According to r²SCAN+rVV10 with HSE06 band edges, cuprous oxide (111) grown on thallium fluoroberyllate (100) has a VBM of Cu2O relative to Tl2BeF4 of 1.61 eV and a CBM of Cu2O relative to Tl2BeF4 of -1.51 eV.

According to r²SCAN+rVV10, C3Sb4 (space group P-1) has a density of 5.56 g/cc, a decomposition energy (negative if stable) of 27 meV atom⁻¹, an atomization energy per atom of 4.87 eV per atom and a N(E_F) of 0.05 per eV per atom.

At the r²SCAN+rVV10 level, C17H16INO2 (space group P21) shows a mean Bader atomic volume of carbon of 10.4 Å³, a mean Bader atomic volume of hydrogen of 6.5 Å³, a mean Bader atomic volume of oxygen of 16.1 Å³, a mean Bader atomic volume of nitrogen of 14.2 Å³ and a mean Bader atomic volume of iodine of 49.0 Å³.

At the DFT (r2SCAN) level, MgAuO2 (space group Cmmm) (600 K) shows a third-order force as a percentage of the second-order force for classical thermal displacements of 22, a Γ_4ph as a percentage of Γ_total for heat-carrying phonons of 14 and a percentage of κ_lat carried by phonon coherences of 6.

At the r²SCAN shifted to the HSE06 gap level, NaPuMoO4(SO4) (space group I-4) shows a direct optical absorption onset E_onset at 1 μm⁻¹ of 2.95 eV, a calculated absorption onset energy minus bandgap of 0.16 eV, a direct optical absorption onset E_onset at 10 μm⁻¹ of 3.86 eV, an α at 589 nm (direct transitions only) of 0.00 per μm and a photovoltaic efficiency limit of a 0.5 μm film from direct optical transitions of 4.2 %.

According to r²SCAN+U shifted to the HSE06 gap, Ca2MnSbO6 (space group P-1) has a static index of refraction (electronic only) of 2.03, a high-frequency dielectric constant ε_∞ of 4.11, a n at 589 nm of 2.11, an optical birefringence (λ → ∞) of 0.086, a double refraction for 589 nm light of 0.088 and a direct optical absorption onset E_onset at 1 μm⁻¹ of 2.80 eV.

At the hybrid DFT (HSE06) level, the (21-30) surface of AgAlO2 (space group P63/mmc) (ending in AgO2 over 2 Al, from the bulk band edges) shows an E_vac − E_CBM of 3.08 eV.

At the DFT (r2SCAN) level, Sc6C2O (space group C2/m) shows an ε_2^inter(0.5 eV) of 26, an ε_2^inter(0.75 eV) of 16, an ε_2^inter(1 eV) of 16, an ε_2^inter(1.25 eV) of 19, an ε_2^inter(1.5 eV) of 15 and an ε_2^inter(2 eV) of 9.2.

At the r²SCAN with HSE06's shift level, amorphous Ge40Sb17Te31Se12 (remark: a learned potential made the glass; this method failed a lab check: Tauc gap, between like materials) shows a calculated E_g (Tauc) of 0.426 eV.

According to DFT (r2SCAN), MgS (space group F-43m) has an optical index n of 1.939. When MgS (B1, Fm-3m) is measured, the refractive index is 2.271 (at 589 nm).

At the r²SCAN+U level, BaSrLaWO6 (space group P-1) shows a distance to the convex hull of 78 meV atom⁻¹ and a density of 6.87 g/cc.

At the DFT (r2SCAN) level, Mg2Ir2In (space group Immm) shows an elastic constant C11 of 231 GPa, an elastic constant C12 of 137 GPa, an elastic constant C13 of 63.9 GPa, an elastic constant C22 of 265 GPa, an elastic constant C23 of 64.5 GPa and an elastic constant C33 of 125 GPa.

According to r²SCAN+rVV10 shifted to the HSE06 gap, C16H12CdO5 (space group P2/c) has a static index of refraction (electronic only) of 1.97, a high-frequency dielectric constant ε_∞ of 3.89, a n at 589 nm of 2.20, an optical birefringence (λ → ∞) of 0.665, a double refraction for 589 nm light of 1.031 and a direct optical absorption onset E_onset at 1 μm⁻¹ of 2.67 eV.

According to r²SCAN+rVV10 with HSE06 band edges, the tantalum nitride (110)–WSi2N4 monolayer interface (remark: the sheet didn't stay whole; this method failed a lab check: a barrier's change between two contacts, against spectra) has a Schottky barrier height for electrons of 0.569 eV and a Schottky barrier height for holes of 2.125 eV.

According to r²SCAN+U, Sr2CrSnO6 (space group C2/m) has a m_h* (9° from a*) of 2.5 m₀, a m_h* along b of 2.5 m₀ and a hole mass 9° off the c-axis of 4.3 m₀.

At the HLE16 level, SrCaF4 (space group P4/nmm) (2 + 2 superlattice) shows a calculated bandgap of 9.19 eV.

At the rev-vdW-DF2 level, CsGdZnTe3 (space group Cmcm) shows a volume of 36.0 Å³/atom. As measured, it has a volume of 35.98 Å³/atom (153 K, diffraction).

At the WC level, AgCuF6 (space group P312) (strained +2.4% in shear between [11-20] and [1-100]) (remark: doubtful: a missing or small moment may come from starting with too little spin, or none) shows a calculated bandgap of 0.00 eV.

At the RPA+ on HSE06's orbitals level, La migration by the interstitial mechanism in SiC (3C, charge +3) (remark: this method missed its lab check) shows an energy barrier for migration in three dimensions of 3.22 eV.

At the DFT (r2SCAN) level, Nb4GeC2 (space group Cmcm) shows a N(E_F) of 0.37 per eV per atom.

According to r²SCAN+U, a random mixed crystal of LaTi0.875V0.125O3 (space group P21/c) has an average first-neighbour V–O interatomic distance of 2.10 angstrom and an average first-neighbour Ti–O interatomic distance of 2.04 angstrom.

At the DFT (r2SCAN) level, HfPtZn2 (space group Fm-3m) shows a shear modulus G of 42 GPa and a modulus of elasticity in tension of 117 GPa.

At the hybrid DFT (HSE06) level, Cd3Zn2TeSe4(010) (space group Imm2) (terminated by Se over Zn, from the bulk band edges) shows an E_vac − E_CBM of 4.44 eV.

According to r²SCAN with HSE06 band edges, a silicon-on-gallium substitution in ZnGa4As4S (space group R3m) (crystallographic site 3a located at 0, 0, 0.6) has a (+/0) CTL above the VBM of 1.42 eV and a donor ionization energy (+/0) of 0.01 eV.